Computed values

formula & symmetry & system & experiment & theory & remark & result \\
\hline
Pm-3n Nb3Ge(100) on P-3m1 Ge2Sb2Te5(0001), fit 2 & - & - & - & r²SCAN+rVV10 with HSE06 band edges & this method failed a lab check: a barrier's change between two metals on one substrate & n-type Schottky barrier height 0.199 eV; p-type Schottky barrier height 0.133 eV \\
(112̄0) trigonal Sn₂GeSe₃ surface & P3m1, no. 156 & thickness t = 6.2 Å & - & HSE06 & - & computed direct gap Eg,dir 1.407 eV \\
rhombohedral Ga₃Co₈Fe₄Si & R3̄m, no. 166 & - & - & r2SCAN & - & density of electronic states at εF 0.23 per eV per atom \\
tetragonal CdAg₂SiTe₄ & I4̄2m, no. 121 & Ag vacancy (VAg) & - & r²SCAN+rVV10 with HSE06 band edges & - & charge-state transition level (-/0) referenced to the VBM 0.04 eV; charge-state transition level (-/0) under the CBM 1.07 eV \\
monoclinic Cu₂RuO₂F₄ & C2/m, no. 12 & - & - & SevenNet-0 (machine-learned potential) & - & mean atomic volume 14.1 Å3/atom \\
rhombohedral ScNiF₆ & R3̄, no. 148 & T = 300 K & - & r²SCAN+U & - & lattice contribution to the thermal conductivity along a within one grain of size 100 nm 4.3 W/m-K; phonon thermal conductivity in the b direction inside one 100 nm grain 4.3 W/m-K; intragranular κ_lat along the c axis (grain size 100 nm) 5.6 W/m-K \\
trigonal Ti₃SeCl₇ & P3, no. 143 & - & - & r²SCAN+U+rVV10 & - & bulk modulus K 20 GPa \\
hexagonal IrMoSi & P6̄2m, no. 189 & - & - & r2SCAN & - & ρ 12.31 g/cm^3; mean NN distance 2.421 Å; length of lattice vector a 6.197 Å; cell parameter along the c axis 3.846 Å; average nearest-neighbor distance at the 15-coordinate Mo site 2.910 Å \\
hexagonal Ta₃AsSe₃ & P6₃/m, no. 176 & - & - & r2SCAN & - & average net Bader charge per Ta atom 1.32 e; average net Bader charge per As atom -1.29 e; average net Bader charge per Se atom -0.89 e \\
Pbam Ru5Si3(010) on P4/nmm LaOCl(001) & - & - & - & r²SCAN+rVV10 & - & shortest distance across the interface 2.48 Å; interface dipole 0.68 eV \\
cubic Cu₆Ag₄F₁₉ & I23, no. 197 & - & - & HSE06 & - & computed minimum direct band gap 0.80 eV \\
SrNi3Pd4O12 & Im-3 & - & - & r²SCAN+U & - & 450 nm reflectance 41 %; 550 nm reflectance 35 %; 633 nm reflectance 39 %; 650 nm reflectance 39 % \\
triclinic CrO₂F₄ & P1̄, no. 2 & - & - & r²SCAN with spin–orbit coupling & - & chromium orbital moment m_orb for the [1 0.67 0.21] spin direction -0.031 μ_B \\
PbFCl-type lanthanum fluorosulfide & - & - & optical gap = 2.8 eV (at an unstated temperature), band gap = 2.71 eV (powder, diffuse reflectance) & HSE06 & - & computed minimum direct band gap 2.41 eV; computed band gap in the presence of spin-orbit coupling 2.38 eV \\
rocksalt chromium nitride & - & - & - & r²SCAN shifted to the HSE06 gap & - & α_dir(589 nm) 9.5 per μm; ideal solar conversion efficiency of a 0.5 micron thick PV cell without phonon-assisted absorption 17.9 % \\
monoclinic Pd₄Hf₃Ge₂Si₂ & C2/m, no. 12 & neutral Pd vacancy (VPd), cell size N_atoms = 33 & - & OFR2 & - & density of states within about 0.4 eV of the Fermi energy 0.342 states/eV per atom \\
rhombohedral ordered SrTe₀.₅S₀.₅ & R3̄m, no. 166 & holes & - & r²SCAN with spin–orbit coupling & - & S at carrier concentration 1e+18 cm⁻³ and T = 900 K 595 uV/K; S at carrier concentration 1e+19 cm⁻³ and T = 900 K 399 uV/K; S at carrier concentration 1e+20 cm⁻³ and T = 900 K 217 uV/K; S at carrier concentration 1e+21 cm⁻³ and T = 900 K 98 uV/K \\
BaScCu2Si2 & P-3m1 & - & - & r2SCAN & - & c-axis resistivity–mean free path product 35.66 10⁻¹⁶ Ω m² \\
Zr3Fe8Sn & R3m & 119Sn Mössbauer spectrum & - & r2SCAN & - & Sn isomer shift δ (vs. CaSnO₃ or SnO₂) 1.41 mm/s; QS(Sn) 0.13 mm/s; Vzz(Sn) -1.60 ×10²¹ V/m²; EFG asymmetry parameter η at the Sn site 0.00 \\
triclinic SnFeMn₂O₆ & P1, no. 1 & - & - & HSE06 & - & computed bandgap 1.73 eV \\
monoclinic Al₆MnSi₄O₁₉ & P2₁/m, no. 11 & - & - & r²SCAN+U shifted to the HSE06 gap & - & index of refraction at 589 nm for light polarized perpendicular to the ab-plane 1.78; index of refraction along a at a wavelength of 589 nm 1.88; n (E ∥ b, λ = 589 nm) 1.92 \\
MnSc2S4 & C2/m & - & - & r2SCAN & - & ΔEf -1.87 eV per atom \\
orthorhombic WNbRbO₆ & Imma, no. 74 & - & - & r²SCAN with spin–orbit coupling & - & spin-splitting energy ΔE (VB) 0.00 meV; spin-splitting coefficient αVB 0.00 eV Å; spin-orbit-induced spin splitting in the conduction band 0.00 meV; conduction-band spin-splitting constant α 0.00 eV Å \\
orthorhombic Al₂Fe₃Si₄ & Cmcm, no. 63 & - & - & PBEsol+DMFT at 600 K with a fixed double counting & - & spectral weight on magnetic ions normalised to the total at the poorer edge of the DMFT energy gap, assigned 0 if there is no gap or a broad band sets it 0.00 % \\